compound; space group; case; observed; functional; result
Ca3Ni2As3; Cmcm; -; -; r2SCAN; "colour CIELAB (L*) 61; colour CIELAB (a*) 3; colour CIELAB (b*) 0.00; colour CIELAB (C*) 3"
Ni3RhPt3; R-3; -; -; r2SCAN+SOC; "magnetic anisotropy constant -3.98 MJ/m³; magnetic anisotropy energy -0.58 meV per magnetic atom; spin magnetisation 0.61 T"
tungsten triselenide (WSe3); Im-3; under biaxial strain of -2% in the (001) plane; -; r2SCAN; volume 21.7 Å³/atom
Cu6GaO8; Fm-3m; -; -; r2SCAN; magnetic moment 0.07 μB/atom
CuInZrSe2S; Cmcm; -; -; r2SCAN+rVV10; "density 5.84 g/cm³; energy above competing phases 37 meV/atom; cohesive energy 4.57 eV/atom"
Sc3AlO; Cmmm; -; -; r2SCAN; "wavelength (dip in reflectance) 720 nm; reflectance (dip in reflectance) 48 %"
Rb2KRhF6; Fm-3m; electrons; -; r2SCAN+SOC; "Seebeck coefficient at 300 K (doping 1e+18 per cm³) -734 μV/K; Seebeck coefficient at 300 K (doping 1e+19 per cm³) -536 μV/K; Seebeck coefficient at 300 K (doping 1e+20 per cm³) -338 μV/K; Seebeck coefficient at 300 K (doping 1e+21 per cm³) -147 μV/K"
wurtzite aluminum arsenide; -; -1.2% [0001] uniaxial strain; "unstrained AlAs (F-43m): thermal conductivity 0.8 W/(cm K), or 80 W/(m K) (300 K), thermal conductivity 91 W/(m K) (300 K, handbook value); unstrained AlAs (zincblende, F-43m): thermal conductivity 91 W/(m K) (298 K)"; PBEsol; "lowest optical phonon at the zone centre (negative if imaginary) 64.91 cm⁻¹; mean lattice thermal conductivity at 300 K 57.99 W/(m K); lattice thermal conductivity across the c axis at 300 K 58.43 W/(m K); lattice thermal conductivity along the c axis at 300 K 57.12 W/(m K); mean lattice thermal conductivity at 300 K with a single isotope of each element 57.99 W/(m K)"
ordered Hg0.5Zn0.5S; Cm; -; -; GAM; hole mass (harmonic mean over directions) 0.314 m_e
ordered Cs0.5Li0.5AgCl2; I-42m; -; -; r2SCAN+rVV10 shifted to the HSE06 gap; "refractive index at long wavelengths 1.79; electronic permittivity 3.19; refractive index at 589 nm 1.82; birefringence at long wavelengths 0.100; birefringence at 589 nm 0.114; Abbe number 31"
ScInCrCl6; C2; -; -; HSE06; computed least direct gap 3.13 eV
K9Hg5TlTe5; I-4; -; -; r2SCAN; electronic permittivity by r2SCAN 6.83
Ag2SnCl6; P-31m; -; -; HSE06; computed band gap 1.64 eV
CaZrV2O8; I-4m2; -; -; r2SCAN; magnetic moment 0.00 μB/atom
SrAuIn; Pnma; (001)-plane biaxial strain: +2.25%, cell clamped out of plane; -; r2SCAN+SOC; density of states within about 0.4 eV of the Fermi level 0.486 states/eV per atom
VPd2Cu; P4/mmm; -; -; SevenNet-0 (machine-learned potential); "elastic constant C44 58.20 GPa; Poisson's ratio (Hill average) 0.367; longitudinal speed of sound in a polycrystal 4.494 km/s; transverse speed of sound in a polycrystal 2.059 km/s; elastic Debye temperature 286.5 K"